Computed values

formula	symmetry	method	remark	ΔE_f [eV atom⁻¹]	measured
HfTiSnO6	P312	revTPSS	-	-2.7	-
La₂PdPtZn	P2₁/m	r2SCAN	-	-0.9	-
La4N2Te3	C2/c	PBEsol	-	-1.6	-
HP1-SiS₂	-	SCAN+rVV10	-	-0.8	SiS2 (Ibam): formation enthalpy = -250 kJ/mol, or -0.88 eV/atom (298 K, thermochemical tables)
BeCd4Te5	I-4	PET-MAD-S 1.6 (machine-learned potential)	-	-0.6	-
Sc₂FeAl₃	P6₃/mmc	r2SCAN	-	-0.5	-
V₃WTi₂C₆	P3̄m1	r2SCAN	-	-0.6	-
Co₄Pd₂Ni	R3m	r2SCAN	-	0.1	-
A15 V₃Si	-	BEEF-vdW, with its ensemble's spread	-	-0.5	formation enthalpy = -150.7 kJ/mol (cubic)
Sm(CO3)(OH)	P212121	r2SCAN+rVV10	-	-2.4	-
GaAlSe₃	R32	LDA	-	-0.6	-
Mn₂CoB₂	Cmmm	r2SCAN	-	-0.4	-
Sr₃Co₂O₄Cl₂	I4/mmm	LDA	doubtful: it includes the strain energy of another functional's geometry	-2.4	-
ordered MgPbS₀.₅Se₁.₅	P3m1	PBEsol	-	-0.8	-
Cs3H2F	Immm	r2SCAN+SOC	-	-1.1	-
NiCu₂Au	I4̄m2	r2SCAN	-	0.0	-
ZnNi₂O₄	I4₁/amd	r2SCAN+U	-	-1.2	-
VCr₂Rh₉	P3̄m1	PBEsol	-	-0.2	-
ordered Ba₀.₅Sr₁.₅MgAsP	Cm	r2SCAN	-	-1.2	-
KGd₂AgSe₄	Cmcm	r2SCAN+rVV10	-	-1.7	-
Cs2SnBrCl3I2	Fmm2	r2SCAN+D3(BJ)-ATM+SOC	-	-1.6	-
YRuIr2B	P4/mmm	r2SCAN	-	-0.6	-
ScZr3N5	P63/mmc	r2SCAN	-	-1.6	-
SrZrPI	R3m	LDA	doubtful: it includes the strain energy of another functional's geometry	-1.2	-
TaWGe₂Si₂	Cmmm	WC	-	-0.3	-
Heusler Pd₂ZrAl	Fm3̄m	PET-OMat (a learned potential that was trained on PBE), at its own relaxed structure and not DFT's	-	-0.8	-
Ca2Cu3AgAs4	P-4m2	r2SCAN	-	-0.5	-
Sr₃Sc(BO₃)₃	R3̄	r2SCAN	-	-3.2	-
Fe₂B₇	Pbam	r2SCAN	-	-0.1	-
C₁₅H₉N	Fdd2	r2SCAN+rVV10	-	0.2	-
CeAu2In	Fm-3m	r2SCAN	-	-0.7	-
C₂₆H₂₈O₄	P1̄	r2SCAN+rVV10	-	-0.1	-